rock-salt magnesium oxide, under 6 GPa by PBEsol → unit-cell edge length a 4.162 Å, density ρ 3.714 g/cm^3, mean nearest-neighbor separation 2.081 Å, smallest first-neighbour distance of magnesium 2.081 Å, longest Mg bond length in the first coordination shell 2.081 Å, volumetric change -3.460 % [experimental value: MgO (Fm-3m) at ambient pressure: a = 4.216 Å; MgO (magnesia, Fm-3m) at ambient pressure: density = 3.58 g/cm³]
Rh11Pt7B2 in Pm by r2SCAN → net magnetic moment μ 0.0 Bohr magnetons per atom
HgZnSSe in P3m1, #156 by PBEsol → softest optical mode frequency at q = 0 (negative if unstable) 32.14 cm⁻¹
Hf2Au in I4/mmm, #139, +1.6% (001) biaxial strain by PBE+rVV10L → average volume per atom 21 A^3/atom [experimental value: unstrained Hf2Au (I4/mmm): volume = 20.19 Å³/atom (diffraction)]